{"formula": "BeZnS2", "sg": "P3m1", "xc": "r²SCAN", "directionally averaged hole effective mass (harmonic mean) [m_e]": 0.576}
{"formula": "Bi2GeO4F2", "sg": "I4/mmm", "xc": "GGA-PBE", "magnetic moment per atom [Bohr magnetons per atom]": 0.00}
{"formula": "alpha-MgH2", "sg": "P42/mnm", "xc": "GGA-PBEsol", "bulk modulus K [GPa]": 52, "experimental value": "bulk modulus 43 GPa (give or take 2, at room temperature)"}
{"formula": "Ni2B", "sg": "Fddd", "xc": "r²SCAN", "mass per unit volume [g/cm^3]": 8.31, "E_compound − E_competing phases [meV/atom]": 24, "atomisation energy per atom [eV/atom]": 5.43, "D(EF) [per eV per atom]": 0.62, "experimental value": "Ni2B (I4/mcm): density 7.9 g/cm³ (298 K)"}
{"formula": "RbYTe2", "sg": "P63/mmc", "xc": "r²SCAN+rVV10", "mass per unit volume [g/cm^3]": 4.83, "E_compound − E_competing phases [meV/atom]": -138, "atomisation energy per atom [eV/atom]": 4.19}
{"formula": "Yb2RhCu3", "sg": "R-3m", "xc": "PBEsol, Reuss's bound at 300 K", "PBEsol-calculated K_Reuss at room temperature [GPa]": 102}
{"formula": "PtRhF5", "sg": "Imma", "xc": "r²SCAN", "formation energy per atom [eV/atom]": -1.49}
{"formula": "NaTaTeS", "sg": "R3m", "xc": "r²SCAN", "mass per unit volume [g/cm^3]": 7.15, "E_compound − E_competing phases [meV/atom]": 93, "atomisation energy per atom [eV/atom]": 4.51}
{"formula": "Al3NP2", "sg": "P3m1", "case": "-0.8% (11-20) biaxial strain", "xc": "GGA-PBEsol", "lowest optical phonon frequency at Γ (imaginary shown as negative) [cm⁻¹]": 83.68}
{"formula": "K2Sn(BO3)2", "sg": "R-3m", "xc": "HSE", "calculated minimum direct band gap [eV]": 4.35}
{"formula": "TiSb2O6", "sg": "P3", "xc": "r²SCAN+rVV10", "magnetic moment per atom [Bohr magnetons per atom]": 0.00}
{"formula": "PHI2", "sg": "P-1", "xc": "optB86b-vdW", "mass per unit volume [g/cm^3]": 4.34, "E_compound − E_competing phases [meV/atom]": 18}
{"formula": "HfPtS4", "sg": "P2/m", "case": "sheet, 1 layer", "xc": "PBE+D3(BJ)", "remark": "doubtful: the cell's symmetry or starting geometry may have kept it from a lower structure", "directionally averaged hole effective mass (harmonic mean) [m_e]": 0.677}
{"formula": "Na2Ca3AgAs3", "sg": "Amm2", "xc": "a calculation of effective masses (r²SCAN on HSE06's structure, without spin-orbit coupling)", "mean hole effective mass mh* [m_e]": 0.39, "electron DOS mass [m_e]": 0.14, "minimum directional electron effective mass [m_e]": 0.12, "maximum directional electron effective mass [m_e]": 0.17, "energy separation to the next conduction band at the CBM [eV]": 0.41, "DOS effective mass md* for holes [m_e]": 0.65}
{"formula": "SnOF2", "sg": "Pnma", "xc": "r²SCAN+rVV10", "formation energy per atom [eV/atom]": -2.34}
{"formula": "Fe2TiS4", "sg": "I-42m", "xc": "r²SCAN", "formation energy per atom [eV/atom]": -0.84}
{"formula": "Ba4Ti3Si3O16", "sg": "Pc", "xc": "r²SCAN", "magnetic moment per atom [Bohr magnetons per atom]": 0.00}
{"formula": "CdHgS2", "sg": "P3m1", "case": "+1.6% (10-10) biaxial strain", "xc": "GGA-PBEsol", "strain energy per atom [meV/atom]": 2.918, "mean in-plane stress σ∥ (positive = tensile) [GPa]": 1.256}
{"formula": "LiAlO2", "sg": "P2/m", "xc": "r²SCAN", "mass per unit volume [g/cm^3]": 3.52, "E_compound − E_competing phases [meV/atom]": 49, "atomisation energy per atom [eV/atom]": 5.63, "experimental value": "LiAlO2 (γ, P41212): density 2.55 g/cm³"}
{"formula": "NbAl", "sg": "I41/amd", "xc": "GGA-PBEsol", "remark": "without LO-TO splitting", "highest Γ-point phonon frequency [cm⁻¹]": 339}
{"formula": "LaRuSi", "sg": "P4/nmm", "xc": "r²SCAN", "c-axis resistivity scaling figure of merit (ρ0λ) [10⁻¹⁶ Ω m²]": 12.51}
{"formula": "akimotoite (MgSiO3)", "sg": "R-3", "xc": "GGA-PBEsol", "calculated band gap [eV]": 6.02, "experimental value": "MgSiO3 (enstatite, Pbca): band gap 8.8 eV (300 K, normal-incidence specular reflectance)"}
{"formula": "TiSnSi2O8", "sg": "Immm", "xc": "mBJ", "directionally averaged hole effective mass (harmonic mean) [m_e]": 1.880}
{"formula": "Cs2PbCl6", "sg": "P-3m1", "xc": "r²SCAN+rVV10", "magnetic moment per atom [Bohr magnetons per atom]": 0.00}
{"formula": "KV2OF5", "sg": "Imma", "xc": "r²SCAN+rVV10", "maximum local magnetic moment [Bohr magnetons]": 1.84, "saturation magnetic polarisation Js [T]": 0.35, "abs((N_↑ − N_↓)/(N_↑ + N_↓)) at EF [%]": 100, "energy of the lowest non-ferromagnetic order relative to the ferromagnetic state [meV per magnetic atom]": 6}
{"formula": "ScGaAlN3", "sg": "I4mm", "xc": "PET-MAD-S 1.6 (machine-learned potential)", "Voigt–Reuss–Hill shear modulus [GPa]": 161.0, "Hill-averaged Young's modulus [GPa]": 389.7, "elastic constant C11 [GPa]": 471.8, "elastic constant C12 [GPa]": 44.42, "elastic constant C13 [GPa]": 153.6, "elastic constant C33 [GPa]": 372.1}
{"formula": "Nb4Hg", "sg": "I4/mmm", "xc": "r²SCAN+rVV10", "mass per unit volume [g/cm^3]": 10.40, "E_compound − E_competing phases [meV/atom]": 72, "atomisation energy per atom [eV/atom]": 5.49, "D(EF) [per eV per atom]": 1.10}
{"formula": "Mg3Au", "sg": "P63/mmc", "xc": "r²SCAN", "formation energy per atom [eV/atom]": -0.42}
{"formula": "RaMo3Te3", "sg": "P63/m", "xc": "r²SCAN+rVV10", "formation energy per atom [eV/atom]": -0.70}
{"formula": "Si7Ge", "sg": "R3", "xc": "LDA", "calculated band gap [eV]": 0.00}
{"formula": "ThTl3", "sg": "Pm-3m", "xc": "r²SCAN", "V/N [Å³/atom]": 27.7}
{"formula": "AlB2-type ZrB2", "case": "-2.4% (11-20) biaxial strain", "xc": "r²SCAN", "lowest optical phonon frequency at Γ (imaginary shown as negative) [cm⁻¹]": 469.5, "total EPC strength λ": 0.120, "electronic mean free path at room temperature [nm]": 53.88}